When the Cl<sub>i</sub> defect in glassy HfO<sub>2</sub> is calculated with HSE06 hybrid DFT (remark: this method missed its lab check; a learned potential made the glass; only 2 of 6 sites gave a value), the standard deviation over sites of the vertical level above valence band (charge -1 to 0) is 0.15 eV.
We ran r2SCAN+rVV10 on BiAuCaBa (space group F-43m, cubic) and found that its electrons per atom (filled shells, Ba 5p) is 6.0, its band centre from the valence band top (filled shells, Ba 5p) is -13.59 eV, its electrons per atom (filled shells, Au 5d) is 9.9, its band centre from the valence band top (filled shells, Au 5d) is -3.81 eV, its electrons per atom (filled shells, Bi 6s) is 1.8 and its band centre from the valence band top (filled shells, Bi 6s) is -10.12 eV.
We ran r2SCAN, at 300 K with vibrations on Magnéli phase V<sub>5</sub>O<sub>9</sub> and found that its volume at 300 K with vibrations by r2SCAN is 10.07 Å³ per atom. Measurements on V5O9 (P-1) find a volume of 9.99 Å³/atom (diffraction).
We ran r2SCAN meta-GGA on Ba4LaPt3O12 (space group C2/m) and found that its elastic constant (C46) is 6.5 GPa.
When lanthanum fluoride (space group Pmmn, orthorhombic) is calculated with HSE06 hybrid DFT (remark: doubtful), the hole mass (harmonic mean over directions) is 2.024 m_e.
We ran r2SCAN+rVV10 with HSE06 band edges on the Vac<sub>O</sub> defect in C<sub>17</sub>H<sub>17</sub>ClN<sub>2</sub>O<sub>3</sub> (space group P-1, triclinic) (Wyck. 2i, x/a = 0.36, y/b = 0.1, z/c = 0.65) (remark: Its formation energy is below zero at every Fermi level, so either the crystal takes up this defect in bulk, or a competing phase that would limit it isn't listed) and found that its unpaired electrons (charge 0) is 0.00, its unpaired electrons (charge -1) is 1 and its unpaired electrons (charge -2) is 0.00.
We ran HSE06 hybrid DFT on NpRb<sub>2</sub>O<sub>2</sub>Br<sub>4</sub> (space group C2/m, monoclinic) and found that its calculated band gap is 2.7 eV.
When Al<sub>3</sub>AuLa (space group I4mm, tetragonal) is calculated with r2SCAN meta-GGA, the formation energy is -0.7 eV per atom.
We ran r2SCAN meta-GGA on AgAl<sub>2</sub>O<sub>6</sub>As (space group C2/c, monoclinic) and found that its r2SCAN gap without the coupling is 2.60 eV.
When the N<sub>O</sub> defect in yttrium scandate (space group P6<sub>3</sub>cm, hexagonal) (4b site (1/3, 2/3, 0.25)) is calculated with r2SCAN with HSE06 band edges, the zero phonon line (electron capture at charge 0) is 2.83 eV, the relaxation energy (electron capture at charge 0) is 1.27 eV, the mean phonon energy (electron capture at charge 0) is 55 meV, the lower bound on the Huang Rhys factor (electron capture at charge 0) is 23.0, the classical barrier to nonradiative capture (electron capture at charge 0) is 0.47 eV and the emission peak if radiative (electron capture at charge 0) is 1.55 eV.
When a Mo<sub>3</sub>S<sub>4</sub> contact to Si(001) is calculated with r2SCAN with HSE06 band edges (remark: this method failed its lab check), the electron barrier is 0.45 eV and the hole barrier is 0.67 eV.
We ran r2SCAN meta-GGA on a Ti<sub>2</sub>NiTe<sub>4</sub>(001) slab (space group C2/m, monoclinic) and found that its work function is 4.6 eV.